r2SCAN+U predicts that B2 Ca1 O6 V1 [#2] has a magnetic moment of 0.10 μB/atom.

r2SCAN+rVV10 predicts that Cl6 Mg1 Sb1 Tl1 [#149] has a Mg–Cl nearest-neighbor distance of 2.51 Å, a Sb–Cl nearest-neighbor distance of 2.66 Å and a Tl–Cl nearest-neighbor distance of 3.15 Å.

r2SCAN with HSE06 band edges gives a Mg dopant on an Al site in Al1 Ca3 N3 [#14] (in the growth that favours it most) a formation energy (EF = Eg/2) of 0.48 eV.

r²SCAN gives Li1 O4 Sc3 [#139] a V/N of 10.3 Å³ per atom.

r2SCAN+rVV10 gives Mg1 Te3 Zn2 [#9] a Mg RMS displacement per axis at 0 K of 0.062 Å, a Zn RMS displacement per axis at 0 K of 0.051 Å and a Te RMS displacement per axis at 0 K of 0.041 Å.

HSE06 gives a (001)-oriented rock-salt indium monoselenide surface (17.4 Å film) a theoretical band gap Eg of 0.00 eV. Measurements on bulk InSe (R3m) find a band gap of 1.35 eV (at an unstated temperature, from exciton peaks in transmission).

r2SCAN+rVV10 gives Cu1 Pu1 Rb1 S3 [#63] an unsigned quadrupole coupling constant (QCC) of Cu of 3.15 MHz and a highest-frequency Cu NQR line of 1.66 MHz.

r2SCAN+rVV10 shifted to the HSE06 gap gives Rb4La3ScSe8 [R-3m] a theoretical absorption edge offset above Eg of 0.35 eV, an optical absorption edge at 10 μm⁻¹ (direct transitions only) of 3.25 eV, an α_dir(589 nm) of 0.00 per μm and a limiting efficiency of a 0.5-micrometre-thick solar cell based on the direct absorption spectrum of 4.6 %.